First-principles data

ferroelectric LN, +0.5% biaxial strain parallel to (0001)
functional: r²SCAN
min. optical phonon freq. at Γ (imag. as negative): 153.6 cm^-1
average lattice thermal conductivity at 300 K: 4.080 W m⁻¹ K⁻¹
phonon thermal conductivity κph in the plane normal to c at 300 K: 3.623 W m⁻¹ K⁻¹
κL along the c axis at 300 K: 4.993 W m⁻¹ K⁻¹
directionally averaged lattice thermal conductivity at 300 K without isotope scattering: 4.086 W m⁻¹ K⁻¹
observed: unstrained LiNbO3 (R3c): thermal conductivity = 4.6 W/(m K), thermal conductivity = 4.5 W/(m K) (single crystal, in the basal plane, 300 K), thermal conductivity = 4.4 W/(m K) (single crystal, along c, 300 K)

hexagonal Rh₆Sb₄Sc (space group P6̄m2, no. 187)
functional: r²SCAN
Sc 3d orbital occupancy per atom: 1.7
EF-referenced center of mass of the occupied Sc 3d partial DOS: -2.32 eV
Rh 4d orbital occupancy per atom: 8.5
EF-referenced center of mass of the occupied Rh 4d partial DOS: -2.69 eV
Sb 5s orbital occupancy per atom: 1.5
EF-referenced center of mass of the occupied Sb 5s partial DOS: -10.69 eV

ScNi₂(100) (Fd3̄m)/TeO₂(100) (P4₁2₁2) interface
functional: r2SCAN+rVV10
remark: this method failed a lab check: work of separation
work of separation: 4.07 J/m2

hexagonal ordered KSe₀.₅S₀.₅ (space group P6₃mc, no. 186)
functional: r²SCAN
min. optical phonon freq. at Γ (imag. as negative): 46.26 cm^-1
average ε∞: 3.373
long-wavelength index of refraction (isotropic average): 1.837

rhombohedral B₆Mo₂W (space group R3̄m, no. 166)
functional: GGA-PBEsol
B0: 314 GPa

tetragonal In₂SSe₂ (space group I4₁md, no. 109)
functional: HSE06
calculated minimum direct band gap: 2.33 eV

(100) monoclinic HfSe₃Tl₂ surface (space group P2₁/m, no. 11), outermost layer Tl, subsurface Se, from the bulk band edges
functional: r2SCAN+rVV10
valence band maximum below the vacuum level: 3.79 eV

orthorhombic AuGaLa₂ (space group Amm2, no. 38)
functional: r²SCAN
magnetic moment: 0.03 Bohr magnetons per atom

trigonal ordered Cd₀.₁₂₅Zn₀.₈₇₅O (space group P3m1, no. 156)
functional: r2SCAN0
calculated band-gap energy: 2.61 eV

Sc3Cu4Zn2 (space group C2/m)
functional: r²SCAN
E_form: -0.27 eV per atom

Bi₂Te₃ monolayer in contact with Au(110)
functional: r2SCAN+rVV10
energy per unit area to separate the interface into unrelaxed slabs: 0.911 J/m2
interfacial separation d_int: 2.37 Å
contact work function: 5.04 eV
shift of the vacuum level caused by the 2D overlayer: -0.623 eV

monoclinic CsInP₂S₇ (space group C2, no. 5)
functional: r2SCAN+rVV10
hole effective mass along b: 0.89 m_0
hole eff. mass (12° from bc-plane normal): 2.0 m_0
valence-band hole effective mass at an angle of 12° to c: 7.2 m_0

PbS(100) (Fm3̄m)/Ca₄As₂O(001) (I4/mmm) stack
functional: r2SCAN+rVV10 with HSE06 band edges
valence band offset ΔEv (positive if lower in Ca₄As₂O): 0.368 eV

CrCl3 (space group C2/m)
functional: r2SCAN+U+rVV10 shifted to the HSE06 gap
long-wavelength refractive index: 1.99
clamped-ion dielectric permittivity ε(∞): 3.95
real refractive index (589 nm): 2.05
double refraction at long wavelengths: 0.078
birefringence at 589 nm: 0.092
Abbe number: 21
observed: refractive index = 2 (at 589 nm, only one index listed)

hexagonal Mg₂Mo₃O₈ (space group P6₃mc, no. 186), point defect V_Mg, 2b position, (x, y, z) = (1/3, 2/3, 0), growth chemical potentials giving the defect its lowest E_form
functional: r2SCAN with HSE06 band edges
energy of formation for net charge -1 with the electron chemical potential at the VBM: 3.60 eV
energy of formation for net charge -2 with the electron chemical potential at the VBM: 4.50 eV

hexagonal scandium polonide (space group P6₃/mmc, no. 194)
functional: GGA-PBEsol
modulus of elasticity in shear: 27 GPa
elastic modulus (E): 70 GPa

Sn2S2SeTe (space group P3m1), +1% uniaxial strain along [1-100], other dimensions held
functional: rVV10
min. optical phonon freq. at Γ (imag. as negative): 23.69 cm^-1

tetragonal GeMnNa₂Se₄ (space group I4̄, no. 82)
functional: HSE06
calculated band-gap energy: 2.32 eV

HoPtAs (space group P63/mmc)
functional: r²SCAN
dNN(Pt–As): 2.48 Å
dNN(Ho–Pt): 3.00 Å
dNN(Ho–As): 3.02 Å

Pb (space group Fm-3m)
functional: r²SCAN
plasma frequency: 9.42 eV
RMS Fermi velocity: 14.6 ×10⁵ m/s
ρλ: 8.19 ×10⁻¹⁶ Ω m²
observed: plasma energy = 7.36 eV (Drude fit by eye to infrared optical constants)

(0001) hexagonal diamond silicon surface, outermost layer Si, subsurface Si, from the bulk band edges
functional: r²SCAN
surface electron affinity: 4.12 eV
observed: Si (diamond, Fd-3m): surface electron affinity = 4.01 eV (298 K)

tetragonal Mg₃Rh₄Y (space group P4/mmm, no. 123)
functional: r²SCAN
interband imaginary permittivity ε″ at 0.5 eV: 44
interband imaginary permittivity ε″ at 0.75 eV: 44
interband imaginary permittivity ε″ at 1 eV: 29
interband imaginary permittivity ε″ at 1.25 eV: 16
interband imaginary permittivity ε″ at 1.5 eV: 13
interband imaginary permittivity ε″ at 2 eV: 15

monolayer antimonene on As(0001)
functional: r2SCAN+rVV10 with HSE06 band edges
remark: this method failed a lab check: a barrier's change between two contacts, against spectra
n-type SBH: 0.720 eV
p-type SBH: 0.750 eV

a-O₀.₆La₀.₄, point defect Coᵢ, mean of the individual site values
functional: HSE06
remark: this method missed its lab check; a learned potential made the glass; only 2 of 5 sites gave a value
vertical CTL (+2 → +1) vs. VBM: 4.32 eV
vertical trap depth below the conduction band edge for q = +2 → +1: 0.43 eV